Computed values

Crystal, Space group, System, Theory, Remark, Result, experiment
YTa2Ni2, I4/mmm, -, MACE-MPA-0 (machine-learned potential), -, lowest optical phonon frequency at Γ (imaginary shown as negative) 50.21 1/cm, -
GaB3As3Sb, Cm, -, PET-OMat-S (machine-learned potential), -, θD from the mean sound velocity 430.2 K, -
GaWO4F, P4/nmm, -, PBEsol, -, "average ε∞ 3.365; n_avg (long-wavelength limit, mean over directions) 1.834; extraordinary minus ordinary refractive index -0.129", -
K2ZnSnO4, I-4, -, r²SCAN shifted to the HSE06 gap, -, n(0) 1.76; electronic dielectric constant 3.09; optical constant n at 589 nm 1.80; birefringence in the long-wavelength limit 0.036; double refraction for 589 nm light 0.031; Abbe number (νd) 23, -
FeIn2TeSe3, P1, -, r²SCAN+rVV10, -, Pugh's ductility index (B/G) 2.04; longitudinal sound velocity 3.20 km s⁻¹; transverse acoustic velocity 1.74 km s⁻¹; average acoustic velocity 1.94 km s⁻¹; Debye temperature θD 189 K; minimum lattice thermal conductivity κ_min 0.40 W/(m·K), -
Ti3TaRu2, P4/mmm, "(110) facet, 8.6 Å thick", HSE06, -, DOS within ~0.2 eV of EF 0.527 states/eV per atom, -
MgBe2S3, Cc, holes, r²SCAN + SOC, -, "Seebeck coefficient (1e+18 cm⁻³ doping, 600 K) 700 μV/K; Seebeck coefficient (1e+19 cm⁻³ doping, 600 K) 502 μV/K; Seebeck coefficient (1e+20 cm⁻³ doping, 600 K) 310 μV/K; Seebeck coefficient (1e+21 cm⁻³ doping, 600 K) 145 μV/K", -
PtOF2, Cc, -, r²SCAN+rVV10, -, E_f -1.1 eV/atom, -
Pt7Ni, Fm-3m, -, PBEsol+DMFT, -, long-time d-shell moment in the paramagnet (maximum over sites) 0.776 μB; maximum instantaneous local moment of a d shell 1.052 μB, -
BaCu2As2, P4/nmm, [001]–[100] shear strain: +2.4%, PET-OMAD-S (machine-learned potential), -, lowest optical phonon frequency at Γ (imaginary shown as negative) 38.24 1/cm, -
BeCN2, Cm, -, r²SCAN, signs depend on the cell's orientation, second-order nonlinear coefficient d32 16.5 pm/V; second-order nonlinear coefficient d33 -9.52 pm/V; second-order nonlinear coefficient d12 -5.59 pm/V; second-order nonlinear coefficient d11 3.10 pm/V; second-order nonlinear coefficient d13 1.07 pm/V; second-order nonlinear coefficient d31 0.10 pm/V, -
BaPdInSn2, I4mm, -, r²SCAN+SOC, -, E_f -0.7 eV/atom, -
cubic Pt (111) on an orthorhombic NiB (111) substrate, -, -, r²SCAN+rVV10, -, work of separation per unit area 4.20 J m-2; shortest nearest-neighbour distance across the interface 2.02 Å; work function difference (Pt minus NiB) 0.474 eV, -
NaAg2PO4, I-42m, -, r²SCAN, -, effective mass of holes in the a–b plane 0.78 m₀; mh* along c 2.5 m₀, -
SiS2, P3221, -, r²SCAN, without LO-TO splitting, highest-frequency Γ mode without LO–TO splitting 544 1/cm, "SiS2 (bulk chain structure of edge-sharing tetrahedra, Ibam): highest zone-centre phonon = 630 cm⁻¹ (Raman)"
hexagonal La2O3, P-3m1, Ge_La–V_La pair, PBE0, the host may rearrange around Ge_La–v_La(+1); the host may rearrange around Ge_La–v_La(0); Ge_La–v_La can rearrange into a lower defect, charge-state transition level (+/0) referenced to the VBM 1.65 eV, -
Cd2SeS, P-4m2, F_S, HSE06, -, charge-state transition level (+/0) referenced to the VBM 1.74 eV; charge-state transition level (+/0) under the CBM 0.02 eV, -
glassy Ge36Te28S36 (at.%), -, -, r²SCAN with HSE06's shift, "a learned potential made the glass; this method failed a lab check: Tauc gap, between like materials", computed Tauc-plot optical bandgap 0.964 eV, -
alpha-Al2O3, R-3c, C on O's site next to interstitial Cu, r²SCAN, C_O–Cu_i(+7) may not be converged; the host may rearrange around C_O–Cu_i(+7); a level of C_O–Cu_i may be missing, metastable charge-state transition level (7+/6+) referenced to the VBM 0.19 eV, -
La2Ag2O2SeS, P4mm, -, r²SCAN, -, root-mean-square displacement of Ag along one axis at 298 K 0.151 Å; root-mean-square displacement of La along one axis at 298 K 0.078 Å; root-mean-square displacement of O along one axis at 298 K 0.086 Å; root-mean-square displacement of Se along one axis at 298 K 0.098 Å; root-mean-square displacement of S along one axis at 298 K 0.102 Å, -
AuGaO2, R-3m, evaluated at temperature T = 600 K, r²SCAN, -, median heat-carrier MFP 22 nm; thermal-conductivity-weighted median phonon group velocity 2.8 km s⁻¹; κ-weighted median phonon relaxation time 8.5 ps, -
diamond cubic Si, Fd-3m, geometry optimized with r2SCAN, r²SCAN with independent particles and HSE06's gap, -, electronic dielectric constant 10.7, electronic permittivity = 11.9 (optical frequency)
Hf3Mn2Al, P4/mmm, -, r²SCAN, -, N(EF) 0.51 per eV per atom, -
Au3ScO6, P-1, "O vacancy, site 2i at 0.32 0.65 0.67, in equilibrium with the phases into which the crystal would decompose", r²SCAN with HSE06 band edges, -, formation energy (EF = Eg/2) 1.75 eV, -
NbCo4Al, F-43m, -0.75% [001] uniaxial strain, HSE06, -, computed Eg 0.0 eV, -
Sr4Pd3Sn, Pmm2, -, r²SCAN, -, DOS within ~0.2 eV of EF 0.518 states/eV per atom, -
TaRu4Ga3, I4/mmm, -, r²SCAN, -, E_f -0.5 eV/atom, -
Ga2Se2S, Cm, (100) plane strained biaxially by -3%, r²SCAN+D3(BJ), -, lowest optical phonon frequency at Γ (imaginary shown as negative) 37.47 1/cm, -
MgCu5Ga2, P4/mmm, -, r²SCAN, -, Cu-3d N(EF) per eV per Cu atom 0.087; Ga-4s N(EF) per eV per Ga atom 0.070; Ga-4p N(EF) per eV per Ga atom 0.43, -
BaHOBr, P63mc, -, HSE06, -, computed Eg 5.8 eV, -
chalcopyrite CdSnAs2, -, temperature: 300, Boltzmann equation in r²SCAN, -, "⟨Γ/ω⟩ (phonon BTE, r2SCAN, 300 K) 1.33 %; relative coherence contribution to the lattice thermal conductivity at 300 K (BTE, r2SCAN) 1.43 %", -
Zr6RhTe2, P-62m, dilute limit of Pt doping, r²SCAN, it replaces Rh, heat of solution ΔH_sol at the solubility limit -0.04 eV; volume change 1.5 Å³ per solute atom, -